Simulation summary

We ran GGA-PBEsol on Cs$_2$NaLi$_2$Br$_5$ (P1) (chemically ordered, Cm) and found that its density is 3.582 g cm⁻³ and its mean nearest-neighbour (NN) spacing is 2.821 Å.

When CsAuCl$_4$(001) (C2/c) (outermost layer a half-occupied layer of Cs, subsurface Cl, from the bulk band edges) is calculated with HSE, the surface electron affinity χ is 3.99 eV.

When orthorhombic CsPbBr$_3$ (uniaxial [100] strain of +2.4%, laterally clamped) is calculated with GGA-PBEsol, the softest optical mode frequency at q = 0 (negative if unstable) is 17.53 cm^-1, the mean electronic dielectric constant ε$_∞$ is 3.993 and the directionally averaged long-wavelength refractive index is 1.998.

We ran r²SCAN on BaIr$_2$In$_2$ (I4/mmm) and found that its elastic stiffness constant C$_{11}$ is 143 GPa, its elastic stiffness constant C$_{12}$ is 56.1 GPa, its elastic stiffness constant C$_{13}$ is 87.1 GPa, its elastic stiffness constant C$_{33}$ is 164 GPa, its elastic stiffness constant C$_{44}$ is 38.7 GPa and its elastic stiffness constant C$_{66}$ is 16.6 GPa.

When HfFeRuSn (F$\bar{4}$3m) is calculated with r²SCAN, the energy above the convex hull is 101 meV/atom, the cohesive energy is 5.49 eV per atom, the density is 11.96 g cm⁻³ and the formation energy with SOC is -0.343 eV per atom.

When substitutional Cl on the S site in 1T-HfS$_2$ (defect formation energy minimized over growth conditions) is calculated with r²SCAN+rVV10 with HSE06 band edges (remark: further charges may be stable), the defect formation energy with E$_F$ halfway between the VBM and CBM is -0.47 eV.

We ran r²SCAN+rVV10 on amorphous 60TiO$_2$–40ZrO$_2$ (mol%) (remark: a learned potential made the glass) and found that its average BEC of O is -2.62 e, its average BEC of Ti is 5.05 e and its average BEC of Zr is 5.50 e.

When CrTeSe$_4$ (P2/m) (temperature: 600 K) is calculated with r²SCAN+rVV10 (remark: metallic, and in good metals electrons carry most of the heat; the lattice part leaves out scattering by electrons, so may be too high), the lattice contribution to the thermal conductivity along a within one grain of size 100 nm is 0.50 W/m-K, the single-grain lattice thermal conductivity κ$_l$ (b axis, 100 nm grain) is 4.8 W/m-K and the c-axis κ$_{ph}$ within one 100 nm crystallite is 3.5 W/m-K.

When BaAg$_2$SnSe$_4$(001) (I222) (outermost layer AgSe$_2$, subsurface BaSn, from the bulk band edges) is calculated with HSE, the VBM depth below vacuum is 4.86 eV.

When FrNaHgSe2 (Cmme) is calculated with r²SCAN+rVV10, the EFG V$_{zz}$ (Se) is 35.1 ×10²¹ V/m² and the Se-site field-gradient asymmetry parameter is 0.02.

When V$_4$Mo (R$\bar{3}$m) (at 8 GPa) is calculated with r²SCAN, the softest optical mode frequency at q = 0 (negative if unstable) is 218.8 cm^-1.

In experiments on ErPdBi (F-43m), a = 6.595 Å (300 K, powder X-ray diffraction). We ran revTPSS on ErPdBi (F$\bar{4}$3m) and found that its cell parameter a is 6.599 Å.

Experiment gives LiH2IO (Pm-3m) a formation enthalpy of -590.5 kJ/mol (powder, 298.15 K, National Bureau of Standards evaluation of thermochemical measurements). Experiment gives LiI(H2O) (phase not stated) a density of 3.13 g/cm³. We ran r²SCAN+rVV10 on LiI·H2O (Pmma) and found that its energy above the convex hull is 0.0 meV/atom, its cohesive energy is 3.35 eV per atom, its density is 3.33 g cm⁻³ and its formation energy with SOC is -1.229 eV per atom.

We ran r²SCAN on Sr$_2$Au$_3$Zn$_4$Sn (P$\bar{4}$m2) and found that its minimum gold–zinc bond distance d$_{min}$ is 2.56 Å, its minimum zinc–tin bond distance d$_{min}$ is 2.71 Å and its minimum strontium–zinc bond distance d$_{min}$ is 3.37 Å.

We ran r²SCAN on Co$_2$TiGa (Fm$\bar{3}$m) and found that its high-frequency edge of the phonon DOS is 329 cm^-1, its DOS-weighted average phonon frequency ω$_{av}$ is 218 cm^-1, its Debye temp. (from avg. phonon frequency) is 417 K, its largest phonon band gap is 0 cm^-1, its zero-point vibrational energy is 40.5 meV/atom and its specific heat c$_v$ at 298 K is 0.385 J g⁻¹ K⁻¹.

We ran MACE-MPA-0 (machine-learned potential) on HfTa4Mo (Amm2) and found that its volume is 18.3 Å^3/atom.

When TaW$_3$Ru$_2$ (Cmmm) is calculated with HISS, the electronic DOS in a window of about ±0.2 eV centered on the Fermi energy is 0.629 states/eV per atom.

When a complex of substitutional P on the Si site and a Hf vacancy in HfSiO$_4$ (I4$_1$/amd) is calculated with HSE (remark: P_Si–v_Hf can rearrange into a lower defect), the metastable (0/1-) defect level above the top of the valence band is 1.31 eV, the metastable (0/1-) defect level below the bottom of the conduction band is 5.93 eV, the metastable (1-/2-) defect level above the top of the valence band is 2.06 eV, the metastable (1-/2-) defect level below the bottom of the conduction band is 5.18 eV, the metastable (2-/3-) defect level above the top of the valence band is 1.71 eV and the metastable (2-/3-) defect level below the bottom of the conduction band is 5.53 eV.

When Fe5Co3 (Cmmm) is calculated with r²SCAN, the resistivity–mean free path product along the worst axis is 14.5 ×10⁻¹⁶ Ω m² and the spin polarization of the current is 94 %.

We ran r²SCAN on MgZr$_2$N$_3$ (C2/m) and found that its variation of reflectance R with polarisation at 633 nm is 11 points, its mean interband contribution to Im ε between 800 and 2500 nm is 2.0, its volume-normalized absorption cross-section of a small spherical particle in water, averaged over λ = 700–1350 nm is 29.1 μm² per μm³ and its volume-normalized absorption cross-section of a small spherical particle in water, averaged over λ = 400–700 nm is 9.9 μm² per μm³.

When BaEu$_4$Li (P4/mmm) is calculated with GGA-PBEsol, the aggregate shear-wave velocity V$_S$ is 1.347 km/s and the elastic Debye temperature θ$_D$ is 131.7 K.

We ran r²SCAN on FrLiF$_2$ (C2/c) and found that its minimum lithium–fluorine bond distance d$_{min}$ is 1.84 Å and its minimum francium–fluorine bond distance d$_{min}$ is 3.02 Å.

When electrons in chalcopyrite CuAlS$_2$ (I$\bar{4}$2d) is calculated with r²SCAN + spin-orbit coupling, the Seebeck coefficient at 900 K and a carrier concentration of 1e+18 cm⁻³ is -630 μV/K, the Seebeck coefficient at 900 K and a carrier concentration of 1e+19 cm⁻³ is -434 μV/K, the Seebeck coefficient at 900 K and a carrier concentration of 1e+20 cm⁻³ is -248 μV/K and the Seebeck coefficient at 900 K and a carrier concentration of 1e+21 cm⁻³ is -100 μV/K.

Experiment gives unstrained GaS (layered hexagonal, P63/mmc) a highest zone-centre phonon of 359 cm⁻¹ (Raman spectroscopy). When hexagonal GaS (shear strain of +2.4% between the [1$\bar{1}$00] and [0001] directions) is calculated with PET-MAD-S 1.6+D3(BJ) (machine-learned potential) (remark: without LO-TO splitting), the top zone-centre optical mode is 365 cm^-1.